Simulation summary

B2 CaPd
functional: r2SCAN
volume: 21.5 Å³/atom

K$_4$ZnAs$_2$ (R$\bar{3}$m, no. 166), -1% biaxial strain in the (0001) plane
functional: PBEsol
volume: 35.1 Å³/atom
experimental value: unstrained K4ZnAs2 (R-3m): volume 36.67 Å³/atom (293 K, diffraction)